Calculated properties

r²SCAN gives a neutral B vacancy in YB6 [Pm-3m] (B-rich) a defect formation enthalpy ΔHf of 2.04 eV. HSE predicts that zinc-blende InP [F-43m] (+3.6% shear strain between [001] and [110]) has a minimum optical phonon frequency ω_min at the Γ point (imaginary modes negative) of 296.3 cm⁻¹. r²SCAN gives Hf2PtAs [#11] a shortest Pt–As distance of 2.63 angstrom, a shortest Hf–Pt distance of 2.68 angstrom and a shortest Hf–As distance of 2.69 angstrom. DFT-LDA predicts that orthorhombic Sb2S3 has a volume per atom of 23.0 Å^3/atom. In experiments on it, the volume is 24.38 Å³/atom (293 K, diffraction). r²SCAN+rVV10 predicts that CsAgSnBr4 [#11] has a 5p-projected electron count per Sn site in the occupied bands of 1.6, a 4p-projected electron count per Br site in the occupied bands of 5.5 and a centre of gravity of the occupied Br 4p states with respect to the top of the valence band of -1.92 eV. GGA-PBEsol gives W2TaVC2 [#8] an incompressibility of 283 GPa. r²SCAN+U predicts that BaCo4Sb2O12 [I4/m] has a heat of formation of -1.67 eV per atom. r²SCAN+rVV10 predicts that the Nb2O5 (100) [C2/c]/LaAlO3 (110) [Pm-3m] interface has an ideal work of separation (W_sep) of 1.24 J/m2, a d_min (film–substrate) of 1.93 angstrom and an interface dipole of 1.18 eV. r²SCAN predicts that Sr5B4TeO14 [#128] (remark: without LO-TO splitting) has an ω_max(Γ) of 1481 cm⁻¹. r²SCAN gives CeNi2Al3 [P6/mmm] a hyperbolic bandwidth of 0.00 eV and an interband ε2 averaged over 800–2500 nm of 36. HSE predicts that kesterite Cu2ZnGeS4 [I-4] has a calculated electronic band gap of 2.00 eV. As measured, it has a band gap of 2.25 eV (single crystal, spectroscopic ellipsometry at room temperature). r²SCAN predicts that B2 RuAl [#221] has a lattice parameter along the a axis of 2.982 angstrom. When RuAl (Pm-3m) is measured, a = 2.992 Å (quoted from Fleischer et al.). r²SCAN predicts that La3Ag3In [#12] has a heat of formation of -0.32 eV per atom. r²SCAN + spin-orbit coupling predicts that Ag2GaAlTe4 [#82] has a number density of carriers of each sign without doping at 600 K of 4.5e+14 cm^-3 and a number density of carriers of each sign without doping at 900 K of 4e+16 cm^-3. r²SCAN gives PaRhIn5 [#123] a Fermi-level density of states of 0.59 per eV per atom. r²SCAN+U+rVV10 predicts that RbCdNiCl6 [#5] has an electron mass parallel to the b-axis of 2.1 m₀. r²SCAN predicts that Sc4Ag3Zn [#123] has a plasma energy ħω_p of 4.27 eV, a √⟨v_F²⟩ of 4.54 ×10⁵ m/s, a λ × ρ0 of 12.6 ×10⁻¹⁶ Ω m², a minimum plasma frequency of 3.50 eV, a maximum plasma energy ħω_p of 4.61 eV and a resistivity × MFP along the best axis of 11.0 ×10⁻¹⁶ Ω m². r²SCAN gives the (010) PuTcB4 surface [#55] (terminated by 2 B, with Pu beneath) an outward relaxation of surface B atoms relative to the slab center of -0.15 angstrom. r²SCAN gives In3PAsSb [C2221] a minimum optical phonon frequency ω_min at the Γ point (imaginary modes negative) of 47.20 cm⁻¹, a direction-averaged lattice contribution to the thermal conductivity at 300 K of 13.21 W m-1 K-1 and a lattice thermal conductivity (κxx + κyy + κzz)/3 at 300 K with one isotope per element of 13.24 W m-1 K-1. rVV10 gives Hg3As2Cl2 [#2] an incompressibility of 23 GPa. HSE predicts that the (100) Ag4Bi2O5 surface [#52] (O-terminated, with Ag beneath, from the bulk band edges) has an E_vac − E_VBM of 6.87 eV. r²SCAN+rVV10 predicts that the 121Sb Mössbauer spectrum of SrMgSbBr [R-3m] has a Sb isomer shift relative to InSb of 1.66 mm/s, a Sb quadrupole coupling constant of 0.35 mm/s, a Vzz(Sb) of -0.79 ×10²¹ V/m² and an asymmetry parameter of the electric field gradient at Sb of 0.00. HSE06 + spin-orbit coupling predicts that holes in LaGaO3 [Imma] has a S at carrier concentration 1e+18 cm⁻³ and T = 600 K of 830 μV/K, a S at carrier concentration 1e+19 cm⁻³ and T = 600 K of 632 μV/K, a S at carrier concentration 1e+20 cm⁻³ and T = 600 K of 434 μV/K and a S at carrier concentration 1e+21 cm⁻³ and T = 600 K of 239 μV/K. HSE gives a neutral Ta vacancy in TiTaB3 [Cmcm] (50-atom cell, from the pure elements) (remark: doubtful: it includes the strain energy of another functional's geometry) a defect formation enthalpy ΔHf of 5.21 eV. HSE predicts that monoclinic LiErO2 (remark: 4f levels left out) has a calculated minimum direct band gap of 5.80 eV. r²SCAN+rVV10 predicts that the (103) CdZnTe2 surface [#122] has a surface energy σ of 0.54 J/m2. Eliashberg theory (on r²SCAN's linear response, with PBEsol's spin-orbit correction) gives CoMoTe4 [#194] (spin-orbit: if heavy) a superconducting critical temperature Tc from the isotropic Eliashberg equations of 3.9 K, a superconducting transition temperature from anisotropic Eliashberg theory in r2SCAN, including any correction for spin-orbit coupling of 3.8 K, an electron-phonon coupling strength of 0.85, an Allen-Dynes logarithmic average frequency ωln (r2SCAN, any SOC correction included) of 8.3 meV, a Sommerfeld coefficient γ (r2SCAN, SOC-corrected where applicable) of 8.09 mJ/(mol K²) and a clean-limit London penetration depth (r2SCAN, with any spin-orbit correction) of 126 nm. r²SCAN gives amorphous Sn66Ga18In16 oxide (remark: a learned potential made the glass) a DC dielectric constant of 14.717. r²SCAN+rVV10 predicts that 3R-MoS2 [R3m] (at 600 K) has a median speed of the phonons responsible for heat conduction along the easiest heat-flow direction of 3.2 km s⁻¹ and a median lifetime of heat-carrying phonons along the direction of highest thermal conductivity of 14 ps. r²SCAN gives a neutral molybdenum vacancy (V_{Mo}) in monoclinic Y2MoO6 a total magnetic moment change ΔM upon vacancy formation of 0.00 Bohr magnetons. r²SCAN gives BaNb(BO3)2 [R-3] a shear modulus of 37.8 GPa, a Young's modulus E of 101 GPa, a Poisson ratio (ν) of 0.33, a mass per unit volume of 4.52 g cm⁻³, a bulk modulus −V(∂P/∂V) of 81.6 GPa and an elastic anisotropy (universal index) of 4.3. r²SCAN predicts that Y3Mg3AgAu2 [#189] has a heat of formation of -0.59 eV per atom.